Simulation summary

Task: estimate the r²SCAN result for Fr4NaHg3F12 (Im-3m).
Answer: average volume per atom 19.3 Å³ per atom

When unstrained C6HF5O (Cc) is measured, the volume is 12.02 Å³/atom (292 K, diffraction).
Task: estimate the r2SCAN+D3(BJ)-ATM result for C6HF5O (Cc) (-1% axial strain in the [100] direction).
Answer: average volume per atom 11.1 Å³ per atom